{"compound": "CaCdTi2O6", "space_group": "R3", "method": "DFT-HSE06", "calculated direct gap E_g^dir [eV]": 4.39}
{"compound": "AgTe2Y", "space_group": "P3m1, trigonal", "method": "DFT-HSE06", "calculated direct gap E_g^dir [eV]": 2.43}
{"compound": "AuI4KO12", "space_group": "C2, monoclinic", "method": "DFT-HSE06", "calculated direct gap E_g^dir [eV]": 3.78}
{"compound": "BaF2 (barium fluoride)", "space_group": "P4/nmm, tetragonal", "method": "r2SCAN0", "calculated direct gap E_g^dir [eV]": 9.60, "ρ_calc [g/cm3]": 5.41, "decomposition energy (negative if stable) [meV atom⁻¹]": 62, "measured": "BaF2 (Fm-3m): smallest direct gap 11.0 eV (far-UV reflectance), density 4.9 g/cm³"}
{"compound": "MoO8V2", "space_group": "Cm, monoclinic", "method": "DFT-HSE06", "calculated direct gap E_g^dir [eV]": 2.97}
{"compound": "CsSnCl3", "space_group": "R3m", "method": "DFT-HSE06", "calculated direct gap E_g^dir [eV]": 1.70, "measured": "CsSnCl3 (cubic perovskite, Pm-3m): band gap 2.83 eV (powder, 300 K, UV-visible diffuse reflectance)"}
{"compound": "Ca4F30Sb2Zr3", "space_group": "C2/m, monoclinic", "method": "PBE0", "calculated direct gap E_g^dir [eV]": 7.90, "calculated fundamental gap including spin–orbit effects [eV]": 7.89, "ρ_calc [g/cm3]": 2.67, "decomposition energy (negative if stable) [meV atom⁻¹]": 15}
{"compound": "ordered MgTe0.25Se0.75", "space_group": "I-42m, tetragonal", "method": "DFT-HSE06", "calculated direct gap E_g^dir [eV]": 3.31}
{"compound": "Mg2As2O7 (magnesium pyroarsenate)", "space_group": "Cm, monoclinic", "method": "DFT-HSE06", "calculated direct gap E_g^dir [eV]": 2.81}
{"compound": "NbO2Cl (niobium dioxide chloride)", "space_group": "P21/m, monoclinic", "method": "DFT-HSE06", "calculated direct gap E_g^dir [eV]": 4.12}
{"compound": "zinc-blende BeSe", "space_group": "F-43m", "method": "DFT-HSE06", "calculated direct gap E_g^dir [eV]": 5.38, "measured": "smallest direct gap 5.5 eV (zincblende, direct gap at zone centre)"}
{"compound": "F2FeHgO", "space_group": "I4122, tetragonal", "method": "r2SCAN+U", "calculated direct gap E_g^dir [eV]": 2.74}
{"compound": "LiOSeSm", "space_group": "P4/nmm, tetragonal", "method": "DFT-PBE", "remark": "4f levels left out", "calculated direct gap E_g^dir [eV]": 2.65}
{"compound": "F13Pd2Tl5", "space_group": "Cmmm, orthorhombic", "method": "DFT-HSE06", "calculated direct gap E_g^dir [eV]": 2.29}
{"compound": "CaI4Sn", "space_group": "P21/m, monoclinic", "method": "DFT-HSE06", "calculated direct gap E_g^dir [eV]": 3.07}
{"compound": "RbCo2GeO6", "space_group": "P312", "method": "DFT-HSE06", "calculated direct gap E_g^dir [eV]": 3.01}
{"compound": "orthorhombic zinc monoarsenide", "method": "DFT-r2SCAN", "calculated direct gap E_g^dir [eV]": 1.03}
{"compound": "LiZrRhPb", "space_group": "F-43m", "method": "DFT-HSE06", "calculated direct gap E_g^dir [eV]": 2.21}
{"compound": "Ba4ZrSnO8", "space_group": "Cmmm", "method": "DFT-HSE06", "calculated direct gap E_g^dir [eV]": 5.05}
{"compound": "Rb2MnF5", "space_group": "P4/mmm", "method": "DFT-HSE06", "calculated direct gap E_g^dir [eV]": 4.10}
{"compound": "LuOF (lutetium oxyfluoride)", "space_group": "R-3m, rhombohedral", "method": "DFT-r2SCAN", "calculated direct gap E_g^dir [eV]": 5.68}
{"compound": "NaNiO2", "space_group": "C2/c", "method": "DFT-HSE06", "calculated direct gap E_g^dir [eV]": 2.20, "ρ_calc [g/cm3]": 4.87, "measured": "NaNiO2 (monoclinic low-temperature form, C2/m): density 4.72 g/cm³"}
{"compound": "Ba2F6Sr", "space_group": "P-3m1, trigonal", "method": "DFT-HSE06", "calculated direct gap E_g^dir [eV]": 8.73}
{"compound": "Tl2SiF6 (thallium hexafluorosilicate)", "space_group": "Fm-3m, cubic", "method": "DFT-HSE06", "calculated direct gap E_g^dir [eV]": 6.05}